DFT results

Crystal, Space group, Case, Theory, Remark, Result, experiment
GdS2H2Cl, P2_1/m, -, r2SCAN+rVV10, -, nearest neighbours (H–S) 1.34 Å; nearest neighbours (Gd–Cl) 2.87 Å, -
SnNa3Si3O9F, C2/m, at 300 K, DFT-r2SCAN, -, frequency below which heat is carried in 100 nm grains (50%) 68 cm-1; frequency below which heat is carried in 100 nm grains (90%) 255 cm-1, -
CeIr2Si2, I4/mmm, -, DFT-r2SCAN, -, mean Bader basin volume (Ce) 18.7 Å³; mean Bader basin volume (Ir) 20.9 Å³; mean Bader basin volume (Si) 12.2 Å³, -
InAu12Cu3, P4/mmm, -, DFT-r2SCAN, -, elastic constant (C11) 166 GPa; elastic constant (C12) 138 GPa; elastic constant (C13) 137 GPa; elastic constant (C33) 163 GPa; elastic constant (C44) 22.0 GPa; elastic constant (C66) 25.2 GPa, -
rhombohedral TiBaO3, -, +3% biaxial strain in the (10-10) plane, rigid-ion Morse (force field), doubtful, volume 13.3 Å³ per atom, unstrained TiBaO3 (R3m): volume 12.84 Å³/atom (diffraction)
YAG (Al5Y3O12), Ia-3d, -, DFT-HSE06, -, theoretical least direct gap 6.26 eV, "optical gap 6.2 eV (garnet, approximate, ultraviolet absorption)"
Ba3SeTe2, Immm, -, rev-vdW-DF2, doubtful, mean electron effective mass 0.33 electron masses, -
MgBrAt, C2/m, "ultrathin sheet, 2 layers", HSE06+D3, -, cleavage energy 0.15 J/m², -
C9H11NO3S, P-1, -, DFT-HSE06, -, theoretical least direct gap 3.33 eV; theoretical band gap with spin-orbit coupling 3.23 eV, -
NdP5O14, P2_1/c, -, DFT-r2SCAN, 4f levels left out, gap slope with pressure 58.9 meV/GPa; theoretical gap slope with log volume -3.22 eV; theoretical least direct gap slope with log volume -3.22 eV; hydrostatic bulk modulus 54.7 GPa, -
CaSr2O3, P-3m1, -0.5% biaxial strain in the (0001) plane, DFT-PBEsol, without LO-TO splitting, highest zone-center phonon frequency 472 cm⁻¹, -
HfZr2Ni4Bi2Sb2, I-42m, -, DFT-r2SCAN, -, quadrupole coupling size (Sb) 111 MHz; highest NQR line (Sb) 30.4 MHz, -
SnZr2Hf2S10, C2/m, "ultrathin sheet, 2 layers", r2SCAN+D3(BJ), -, cleavage energy 0.35 J/m², -
ZnCaSi2O6, C2/c, -, DFT-r2SCAN, -, mean electron effective mass 0.50 electron masses, -
AlHf2Ge3(111) surface, Amm2, -, DFT-r2SCAN, -, surface energy 1.54 J/m², -
BaVO5SeF(100) surface, Pbca, "terminated by O (out of BaO) over Se, O, 2 O, Ba (out of BaO), F, V, O, O, V, F and BaO, from the bulk band edges", DFT-r2SCAN, -, surface ionization energy 7.20 eV, -
MoTa2S5Se, Cm, +4.5% shear strain between [100] and [010], r2SCAN+D3(BJ), -, density of states within about 0.2 eV of the Fermi level 0.588 states/eV per atom; energy relative to the unstrained cell 8.739 meV/atom; shear stress 3.269 GPa, -
GaAg2GeSe4, I-4, -, r2SCAN+rVV10, -, daylight through a 10 nm film 58 %; width of hyperbolic range 0.13 eV; mean interband ε2 from 800 to 2500 nm 1.9, -
γ-InSe, R3m, "neutral Se vacancy, site 3a at 0 0 0.49, Se-rich", r2SCAN+rVV10, -, formation energy 2.58 eV, -
TaCa2N3, Cmce, -, DFT-r2SCAN, -, energy above hull 108 meV/atom; cohesive energy 5.79 eV/atom; density 5.37 g/cm³; formation energy with spin-orbit coupling -1.371 eV/atom, -
MgCN2, P6_3/mmc, -, DFT-PBEsol, -, volume 10.9 Å³ per atom, -
CaYZn2, P4/mmm, -, DFT-r2SCAN, -, field gradient Vzz (Zn) 2.22 ×10²¹ V/m²; field gradient's asymmetry (Zn) 0.98; quadrupole coupling size (Zn) 6.56 MHz; highest NQR line (Zn) 1.74 MHz, -
IrTlCl6, C2, -, r2SCAN+rVV10 shifted to the HSE06 gap, -, theoretical onset above band gap 0.12 eV; onset of direct absorption at 10 per μm 2.44 eV; direct absorption at 589 nm 0.00 per μm; efficiency of an ideal solar cell 0.5 μm thick by direct absorption 15.3 %, -
BaAuSF, Cmme, "interstitial H, in the growth that favours it most", r2SCAN with HSE06 band edges, -, formation energy with Fermi level in mid gap 2.05 eV, -
"Si:H glass (74 at.% Si and 26 at.% H, mass density 2.096 g cm⁻³)", -, -, r2SCAN+rVV10, a learned potential made the glass, Cahill-Pohl minimum thermal conductivity at 300 K 1.1 W/(m K); Cahill-Pohl minimum thermal conductivity at high temperature 1.3 W/(m K); longitudinal speed of sound 6.86 km/s; transverse speed of sound 3.95 km/s, -
Cs2InI5, I4mm, -, r2SCAN+rVV10, -, energy above hull 33 meV/atom; cohesive energy 2.64 eV/atom; density 4.24 g/cm³; formation energy with spin-orbit coupling -1.200 eV/atom, -
Al2In4NAs5, Pm, -, r2SCAN+D4, doubtful: it includes the strain energy of another functional's geometry, formation energy -0.33 eV per atom, -
CrW4NbN6, P-6m2, spins alternating (10-10) planes, DFT-r2SCAN, "doubtful: the cells may be in different spin or electronic states, so their differences needn't come from the stated change", energy relative to the ferromagnetic start -799.1 meV per Cr atom, -
CuGaSnTe4, I-4, temperature: 300, Boltzmann equation in r2SCAN, -, "mean lattice thermal conductivity at 300 K by the Boltzmann equation in r2SCAN 3.93 W/(m K); lattice thermal conductivity in its worst direction at 300 K by the Boltzmann equation in r2SCAN 3.86 W/(m K); ratio of the best direction's lattice thermal conductivity to the worst's at 300 K by the Boltzmann equation in r2SCAN 1.05; mean width of the phonons, as a share of their frequency, at 300 K by the Boltzmann equation in r2SCAN 1.67 %; share of the lattice thermal conductivity that is tunnelling between modes at 300 K by the Boltzmann equation in r2SCAN 1.01 %", -
C11H10O3, P21, "H vacancy, site 2a at 0.08 0.06 0.48", r2SCAN+rVV10 with HSE06 band edges, further charges may be stable, unpaired electrons (charge 0) 1, -
AlRuCo3Ti3, C222_1, +6.75% shear strain between [100] and [010], DFT-r2SCAN, -, density of states within about 0.4 eV of the Fermi level 0.402 states/eV per atom; spin polarisation near the Fermi level 76.56 %; largest spin moment on one atom 1.212 μB, -
TiMoCu, P4/nmm, "neutral Cu-on-Ti antisite, 24-atom cell", DFT-r2SCAN, doubtful: the result may have an error that comes from the set-up or the analysis, mean outward shift of the defect site's first shell of neighbours -0.021 Å, -